DFT results

the (10-1) In₅Co₂Zr₄ surface in #10 was studied in r2SCAN, where its surface energy per unit area equals 1.16 J m-2.
Within r²SCAN + SOC, AcBaPSe in #160 is found to have a SO split-off energy of 0.19 eV, an energy separation of the spin-split valence bands of 48 meV, a valence-band spin-splitting constant of 0.75 eV Å, a conduction-band spin splitting of 3 meV and a conduction-band spin-splitting coefficient α of 0.23 eV Å.
YSc3O6 in Ia-3 was studied in r2SCAN, where its ρ_calc equals 4.21 g/cc, its formation energy ΔEcp relative to the most competing phases equals 33 meV atom⁻¹ and its energy of cohesion equals 7.15 eV atom⁻¹.
Within r²SCAN+U+rVV10, CoTl₃Na₃Br₈ in #166 is found to have a convex hull distance ΔE_hull of 45 meV atom⁻¹, a ρ_calc of 4.90 g/cc and a SOC-corrected formation energy of -1.157 eV atom⁻¹.
Co₂Fe₃SnP₆O₂₄ in #1 was studied in r²SCAN+U, where its ρ_calc equals 3.70 g/cc.
Within r2SCAN, IrCoYGe₂ in #119 is found to have a plasma frequency ωp of 3.54 eV, an rms band velocity at the Fermi level of 4.00 ×10⁵ m/s, a product of resistivity and mean free path of 18.3 ×10⁻¹⁶ Ω m², a lowest Drude plasma frequency of 2.98 eV, a highest plasma frequency ωp in any direction of 4.46 eV and a ρλ product along the best axis of 12.9 ×10⁻¹⁶ Ω m².
Within r2SCAN, Cu2FeSnS4 in I-42m is found to have a modulus of rigidity of 29.4 GPa, a Young's modulus (Y) of 78.2 GPa, a Poisson's ratio σ of 0.33, a ρ_calc of 4.53 g/cc, a bulk modulus −V(∂P/∂V) of 76.3 GPa and an elastic anisotropy index Aᵁ of 1.1. When it is measured, the density is 4.4 g/cm³ (stannite).
Within r2SCAN, AgPt₂Mg₃ in #123 is found to have an electronic DOS in a window of about ±0.2 eV centered on the Fermi energy of 0.251 states/eV per atom, an unscreened plasma energy averaged over polarisation directions of 6.659 eV, an in-plane Drude plasma frequency of 6.261 eV, a ħω_p,c of 7.390 eV, a ⟨ρλ⟩ (orientational average) of 12.17 10⁻¹⁶ Ω m² and a basal-plane resistivity scaling figure of merit (ρ0λ) of 13.18 10⁻¹⁶ Ω m².
the (10-10) wurtzite ZnSe surface in #186 (outermost layer ZnSe, subsurface ZnSe, from the bulk band edges) was studied in r2SCAN, where its surface electron affinity (EA) equals 4.02 eV. Measurements on ZnSe (F-43m) find a surface electron affinity of 4.09 eV (approximate value).
AlZnPSe in #160 (calculated at 300 K) was studied in r2SCAN, where its lattice thermal conductivity along the a axis within a single 100 nm grain equals 14 W/mK, its phonon thermal conductivity in the b direction inside one 100 nm grain equals 14 W/mK and its intragrain lattice thermal conductivity along c for a grain size of 100 nm equals 6.5 W/mK.
Within r2SCAN, Cu₂ZrSc in #6 (remark: metallic, and in good metals electrons carry most of the heat) is found to have a Pugh's ratio B/G of 2.67, a longitudinal sound velocity of 4.93 km/s, a shear-wave speed cs of 2.46 km/s, a mean sound speed of 2.76 km/s, a characteristic Debye temperature Θ of 318 K and a glass limit of κ_lat of 0.82 W/mK.
Within r²SCAN+rVV10, ordered CdSe₀.₂₅S₀.₇₅ in #31 is found to have an E_form of -0.77 eV atom⁻¹.
Within r2SCAN, WV₈Ta₃ in #156 is found to have a resistivity × MFP, worst axis of 40.6 ×10⁻¹⁶ Ω m².
Within r2SCAN, YAsSe in #62 (remark: metallic, and in good metals electrons carry most of the heat) is found to have a Pugh's ratio B/G of 1.51, a longitudinal sound velocity of 4.98 km/s, a shear-wave speed cs of 2.95 km/s, a mean sound speed of 3.27 km/s, a characteristic Debye temperature Θ of 345 K and a glass limit of κ_lat of 0.76 W/mK.
A vacant barium site in Mg₂BaP₂ in #164 was studied in r²SCAN+rVV10 with HSE06 band edges, where its transition level ε(-1/-2) measured from the VBM equals 0.60 eV and its transition level ε(-1/-2) measured down from the CBM equals 1.19 eV.
alpha-Ti was studied in HSEsol, where its single-crystal elastic constant C33 equals 233 GPa, its single-crystal elastic constant C44 equals 73.9 GPa and its single-crystal elastic constant C66 equals 71.7 GPa. In the lab, it shows a C33 of 181 GPa (α (hcp), single crystal, 298 K), a C44 of 46.5 GPa (experimental value quoted from Landolt-Börnstein) and a C66 of 35.2 GPa (hexagonal, single crystal, 298 K).
Within r2SCAN, NiSc₄B₁₄ in #128 is found to have a cell volume per atom of 9.3 Å^3/atom.
Within r2SCAN, a neutral vacant boron site in Rh₆Ca₂B in #225 (36 atoms per supercell) is found to have an electronic DOS in a window of about ±0.4 eV centered on the Fermi energy of 0.762 states/eV per atom.
Si4GeSn3 in Cmm2 was studied in v2-sregTM, where its electronic DOS in a window of about ±0.2 eV centered on the Fermi energy equals 0.024 states/eV per atom.
ordered CdTe₀.₂S₀.₈ in #119 was studied in HSE06, where its calculated Eg (direct) equals 1.43 eV. As measured, CdTe0.2S0.8 (alloy, wurtzite, P63mc) has an optical gap of 2.0 eV (film, direct allowed transition, optical transmission).
Within r²SCAN+U, VY₂O₅ in #15 is found to have an electric field gradient Vzz at V of 5.15 ×10²¹ V/m², an electric field gradient asymmetry η at the vanadium nucleus of 0.93, an absolute value of the nuclear quadrupole coupling constant of vanadium of 6.47 MHz and a V NQR frequency ν_NQR (highest line) of 1.26 MHz.
Within PBEsol, HfGeO₄ in #8 is found to have a cell volume per atom of 12.8 Å^3/atom. When HfGeO4 (I41/a) is measured, the volume is 10.34 Å³/atom (diffraction).
SnCs₂F₄I₂ in #139 was studied in PBEsol, where its directional harmonic mean hole mass ⟨1/mh*⟩⁻¹ equals 1.414 m₀.
CaZn3Ga2 in Immm was studied in r2SCAN, where its cell volume per atom equals 18.3 Å^3/atom.
Within r2SCAN, the (110) Sc₂GeO₅ surface in #15 (outermost layer O, subsurface Ge) is found to have a surface energy per unit area of 1.04 J m-2.
Within r2SCAN, Ga₄In₂AuCuLa₂ in #25 (superlattice with 1/1 periodicity) is found to have an E_form of -0.62 eV atom⁻¹.
Within r2SCAN, GdVO4 in P4/nbm is found to have a modulus of rigidity of 63.0 GPa, a Young's modulus (Y) of 166 GPa, a Poisson's ratio σ of 0.31, a ρ_calc of 6.24 g/cc, a bulk modulus −V(∂P/∂V) of 147 GPa and an elastic anisotropy index Aᵁ of 0.12. Measurements on GdVO4 (I41/amd) find a density of 5.47 g/cm³ (single crystal) and a bulk modulus of 114.6 GPa (powder, ultrasonic measurements).
Ca6In2O in Fm-3m was studied in r2SCAN, where its bulk modulus equals 37 GPa.
Within r2SCAN, Ga₃CoHf₄ in #25 is found to have a DOS at the Fermi level of 0.53 per eV per atom.
Within r2SCAN, Ni₇Mn₂Y₃ in #166 is found to have an electric field gradient Vzz at Mn of -4.50 ×10²¹ V/m², an electric field gradient asymmetry η at the manganese nucleus of 0.00, an absolute value of the nuclear quadrupole coupling constant of manganese of 35.9 MHz and a Mn NQR frequency ν_NQR (highest line) of 10.8 MHz.
Within r²SCAN+rVV10, Sn(100)/Sr-terminated orthorhombic perovskite-structured SrZrO₃(010) is found to have an interface distance d_int of 2.72 Å.
Within r²SCAN+rVV10, C₁₂H₁₄BrCuN₂ in #2 is found to have a convex hull distance ΔE_hull of 162 meV atom⁻¹, an energy of cohesion of 4.76 eV atom⁻¹ and a ρ_calc of 1.87 g/cc.